Benchmark for magnesite (MgCO3)

### Heat capacity at 300 K
| source | value | notes |
|---|---|---|
| DFT-PBEsol | 76.5 J/(K mol MgCO3) | calculated |
| PET-OMAD-S (machine-learned potential) | 76.3 J/(K mol MgCO3) | calculated |
| DFT (r2SCAN) | 75.1 J/(K mol MgCO3) | calculated |
| measured | 75.5 J/(mol K) | heat capacity, 298.15 K, evaluated table of thermochemical data |
| measured | 76.1 J/(mol K) | heat capacity, 298 K |
| measured | 76.09 J/(mol K) | heat capacity, magnesite, 298.15 K |

### Shear modulus
| source | value | notes |
|---|---|---|
| optB86b-vdW | 68 GPa | calculated |
| HSE06+D3 | 73.1 GPa | calculated |
| r2SCAN+rVV10 | 74 GPa | calculated |
| BEEF-vdW | 62.4 GPa | calculated |
| DFT (LDA) | 73 GPa | calculated |
| SCAN | 74.1 GPa | calculated |
| r2SCANh | 73.3 GPa | calculated |
| DFT-PBEsol | 67.3 GPa | calculated |
| hybrid DFT (HSE06) | 68.5 GPa | calculated |
| MACE-MPA-0 (machine-learned potential) | 60.32 GPa | calculated |
| DFT-PBE | 61.6 GPa | calculated |
| PBE0 | 68.7 GPa | calculated |
| DFT (r2SCAN) | 72 GPa | calculated |
| RPBE | 55.7 GPa | calculated |
| measured | 68 GPa | Voigt-Reuss-Hill average of ultrasonic constants |
| measured | 69.9 GPa | Brillouin scattering |

### Transverse speed of sound
| source | value | notes |
|---|---|---|
| DFT (r2SCAN) | 4.87 km/s | calculated |
| PET-OMAD-S (machine-learned potential) | 4.907 km/s | calculated |
| DFT-PBEsol | 4.724 km/s | calculated |
| MACE-MPA-0 (machine-learned potential) | 4.562 km/s | calculated |
| measured | 4.751 km/s | calcite type, 298 K, Hill average of single-crystal stiffnesses, ultrasonic pulse |
| measured | 4.75 km/s | magnesite |

### Volume
| source | value | notes |
|---|---|---|
| revPBE+D3 | 9.48 Å³/atom | calculated |
| r2SCAN+D3(BJ)-ATM | 9.205 Å³/atom | calculated |
| hybrid DFT (HSE06) | 9.34 Å³/atom | calculated |
| DFT-PBEsol | 9.284 Å³/atom | calculated |
| optPBE-vdW | 9.55 Å³/atom | calculated |
| r2SCANh | 9.21 Å³/atom | calculated |
| DFT (r2SCAN) | 9.28 Å³/atom | calculated |
| vdW-DF-cx+U | 9.348 Å³/atom | calculated |
| PBE+D3 | 9.501 Å³/atom | calculated |
| DFT-PBE | 9.641 Å³/atom | calculated |
| vdW-DF3-opt2 | 9.35 Å³/atom | calculated |
| PBE0 | 9.33 Å³/atom | calculated |
| rSCAN | 9.166 Å³/atom | calculated |
| rev-vdW-DF2 | 9.42 Å³/atom | calculated |
| measured | 9.29 Å³/atom | diffraction |
| measured | 9.32 Å³/atom | diffraction |
| measured | 9.32 Å³/atom | diffraction |
| measured | 9.31 Å³/atom | 297 K, diffraction |

### Thermal expansion at 300 K
| source | value | notes |
|---|---|---|
| DFT (r2SCAN) | 10.18 10⁻⁶/K | calculated |
| PET-OMAD-S (machine-learned potential) | 9.59 10⁻⁶/K | calculated |
| DFT-PBEsol | 10.88 10⁻⁶/K | calculated |
| measured | 11 10⁻⁶/K | calcite |

### C13
| source | value | notes |
|---|---|---|
| optB86b-vdW | 57.4 GPa | calculated |
| DFT (r2SCAN) | 60.8 GPa | calculated |
| vdW-DF-cx | 55.3 GPa | calculated |
| DFT-PBEsol | 60.97 GPa | calculated |
| MS2 | 60.4 GPa | calculated |
| DFT-PBE | 51.9 GPa | calculated |
| RPBE | 42.9 GPa | calculated |
| PBE0 | 57.3 GPa | calculated |
| DFT (LDA) | 69.8 GPa | calculated |
| B3LYP | 53.7 GPa | calculated |
| revPBE+D3 | 51.8 GPa | calculated |
| hybrid DFT (HSE06) | 57 GPa | calculated |
| BEEF-vdW | 48 GPa | calculated |
| r2SCAN+D3 | 62.9 GPa | calculated |
| measured | 58.8 GPa | magnesite |

### C66
| source | value | notes |
|---|---|---|
| BLYP | 80.3 GPa | calculated |
| DFT-PBE | 82.6 GPa | calculated |
| DFT-PBEsol | 88.6 GPa | calculated |
| AM05 | 86.1 GPa | calculated |
| HSE06+D3 | 98 GPa | calculated |
| hybrid DFT (HSE06) | 91.7 GPa | calculated |
| DFT (LDA) | 98.3 GPa | calculated |
| revTPSS | 91.1 GPa | calculated |
| PBE+D3 | 89 GPa | calculated |
| vdW-DF-cx | 89.7 GPa | calculated |
| PBE0 | 91.9 GPa | calculated |
| revPBE+D3 | 89.2 GPa | calculated |
| optB88-vdW | 92.2 GPa | calculated |
| DFT (r2SCAN) | 96 GPa | calculated |
| measured | 93 GPa | Brillouin scattering |

### C33
| source | value | notes |
|---|---|---|
| DFT (r2SCAN) | 160 GPa | calculated |
| LAK | 169 GPa | calculated |
| BLYP | 140 GPa | calculated |
| HSEsol | 160 GPa | calculated |
| DFT-PBE | 141 GPa | calculated |
| revPBE | 131 GPa | calculated |
| vdW-DF3-opt2 | 152 GPa | calculated |
| hybrid DFT (HSE06) | 154 GPa | calculated |
| RPBE | 129 GPa | calculated |
| DFT (LDA) | 164 GPa | calculated |
| SCAN | 167 GPa | calculated |
| PBE0 | 154 GPa | calculated |
| DFT-PBEsol | 150.3 GPa | calculated |
| AM05 | 141 GPa | calculated |
| measured | 156 GPa | magnesite |

### Young's modulus
| source | value | notes |
|---|---|---|
| HSE06+D3 | 182 GPa | calculated |
| revPBE | 142 GPa | calculated |
| optB86b-vdW | 169 GPa | calculated |
| r2SCAN+U | 179 GPa | calculated |
| DFT (r2SCAN) | 179 GPa | calculated |
| PBE0 | 172 GPa | calculated |
| DFT (LDA) | 183 GPa | calculated |
| hybrid DFT (HSE06) | 171 GPa | calculated |
| BEEF-vdW | 155 GPa | calculated |
| B3LYP | 167 GPa | calculated |
| MS2 | 178 GPa | calculated |
| PET-OMAD-S (machine-learned potential) | 178.3 GPa | calculated |
| DFT-PBEsol | 168.6 GPa | calculated |
| MACE-MPA-0 (machine-learned potential) | 152.4 GPa | calculated |
| measured | 169.7 GPa | magnesite |

### Cohesive energy
| source | value | notes |
|---|---|---|
| the RPA on formation and cohesion (on r2SCAN's orbitals) | 5.41 eV/atom | calculated |
| AFQMC on cohesion (with the RPA's size correction) | 5.71 eV/atom | calculated |
| RPA, on the r2SCAN structure | 5.41 eV/atom | calculated |
| r2SCAN+rVV10 | 5.87 eV/atom | calculated |
| diffusion Monte Carlo, on the r2SCAN structure | 5.71 eV/atom | calculated |
| AFQMC, on the r2SCAN structure | 5.71 eV/atom | calculated |
| DFT (r2SCAN) | 5.78 eV/atom | calculated |
| diffusion Monte Carlo on cohesion (with LDA's fixed nodes) | 5.72 eV/atom | calculated |
| DFT-PBE | 5.78 eV/atom | calculated |
| measured | 2707.7 kJ/mol, or 5.6127 eV per atom | 298 K |
| measured | 2725 kJ/mol, or 5.649 eV per atom | standard enthalpy of atomisation |
| measured | 5.648 eV per atom | - |